First-principles data

r²SCAN run on GaPdYb in Pnma, #62, (001) facet, top layer Ga, then Pd finished: E_vac − EF = 4.01 eV
an estimate of Ce³⁺'s light (PBEsol ΔSCF and a learned potential's force constants, scaled to measurement) run on Al3Hf2La2NaO12 in I4_1/acd, #142 finished: estimated Eem (Ce³⁺, 5d→4f) = 2.72 eV
PET-OMat-S (machine-learned potential) run on AsPdY in P-6m2, #187 finished: Hill-averaged shear modulus GH = 39.06 GPa, E_Hill = 103.0 GPa, c11 = 187.5 GPa, c12 = 114.4 GPa, c13 = 52.70 GPa, c33 = 106.8 GPa
r²SCAN run on Ge2HfNbSb2 in P4mm, #99 finished: electron occupation of the 4p subshell per germanium atom = 2.7, Ge 4p-band center vs. EF (occupied states) = -3.68 eV, electron occupation of the 5s subshell per antimony atom = 1.5, Sb 5s-band center vs. EF (occupied states) = -9.63 eV, electron occupation of the 5p subshell per antimony atom = 3.3, Sb 5p-band center vs. EF (occupied states) = -3.25 eV
r2SCAN with HSE06 band edges run on beta-diantimony tetroxide, F-for-O substitution, site (0.19, 0.45, 0.68), multiplicity 8, Wyckoff letter f finished: unpaired-electron count n_unp at a net charge of +1 = 0.00, unpaired-electron count n_unp at a net charge of 0 = 1, unpaired-electron count n_unp at a net charge of -1 = 0.00
r²SCAN run on BaIn2Pt in Cmcm, #63 finished: average volume per atom = 27.1 Å^3/atom
r²SCAN run on SrLa2Rh4As4 in Pmmm finished: unsigned quadrupole coupling constant (QCC) of La = 20.1 MHz, position of the highest-frequency peak in the lanthanum NQR spectrum = 4.30 MHz
PET-OMat-S (machine-learned potential) run on HfAl8 in I4/mmm finished: average volume per atom = 17.1 Å^3/atom
WC run on Hg2Li2SrP2 in R-3m finished: electronic density of states near the Fermi level (within about 0.2 eV) = 0.562 states/eV per atom
r²SCAN run on In5Sb in Amm2 finished: Re εr at 633 nm wavelength = -32, imaginary part of the relative permittivity at 633 nm = 25
HSE06+D3(BJ) run on Cl2HY in P6_3/mmc, #194, in the unit cell of LaHCl2 finished: computed bandgap = 4.93 eV
r2SCAN+rVV10 run on C13H15ClN4O3 in P1, #1 finished: energy above the hull (EAH) = 264 meV/atom, cohesion energy = 4.77 eV per atom, calculated density = 1.49 g/cc